Simulation summary

Formula  Space group  System  experiment  Functional  Remark  Result
α-gadolinium  -  -  a = 3.634, c = 5.781 Å (α, hP2, 298 K)  r2SCAN+rVV10  -  lattice constant a 3.616 Å; lattice constant c 5.864 Å
monoclinic C2CaN2S2  No. 15  -  a = 9.617, b = 6.424, c = 7.872 Å (single crystal, single-crystal diffraction, on the paper's own axes)  r2SCAN meta-GGA  -  lattice constant a 9.756 Å; lattice constant b 6.402 Å; lattice constant c 7.761 Å; density 2.141 g/cm³; mean distance to the nearest neighbour 1.498 Å; β of the conventional cell 90.36 °
trigonal Al3As4In  No. 156  same cell size and shape as InAl3P4  -  DSH  -  computed smallest direct gap 2.239 eV
orthorhombic AsCr5Rh6  No. 71  -  -  r2SCAN meta-GGA  metallic, and in good metals electrons carry most of the heat  bulk over shear modulus 1.93; longitudinal sound speed 5.84 km/s; transverse sound speed 3.23 km/s; mean sound speed 3.60 km/s; Debye temperature 448 K; minimum lattice thermal conductivity 1.2 W/(m K)
hexagonal In2SeTe  No. 187  -  -  r2SCAN+rVV10  -  shear modulus 14 GPa; Young's modulus 36 GPa
monoclinic PSSe2Y4  No. 10  -  -  r2SCAN meta-GGA  -  elastic constant (C46) 24.8 GPa
orthorhombic RuZr3 (130)  No. 63  -  -  r2SCAN meta-GGA  -  surface energy 1.73 J/m2
AgAlO2(11-20) (P63/mmc)/AlN(10-10) (P63mc) heterostructure  -  -  -  r2SCAN+rVV10 with HSE06 band edges  -  valence offset (film less substrate) 0.124 eV; conduction offset (film less substrate) -2.64 eV
YHBrI  R3m  -  -  rVV10  -  volume 24.6 Å³/atom
tetragonal Mn4PtTi5  No. 123  -  -  r2SCAN meta-GGA  -  mean Bader basin volume (Ti) 10.1 Å³; mean Bader basin volume (Mn) 16.8 Å³; mean Bader basin volume (Pt) 21.3 Å³
spinel O4Sc2Zn  -  -  -  r2SCAN+rVV10  -  volume 11.8 Å³/atom
monoclinic AsLa4PTe2  No. 10  -  -  r2SCAN+rVV10  -  states at the Fermi level per eV per atom of its element (La 5d) 0.67; states at the Fermi level per eV per atom of its element (La 4f) 0.096; states at the Fermi level per eV per atom of its element (As 4s) 0.002; states at the Fermi level per eV per atom of its element (As 4p) 0.066; states at the Fermi level per eV per atom of its element (P 3p) 0.055; states at the Fermi level per eV per atom of its element (Te 5s) 0.002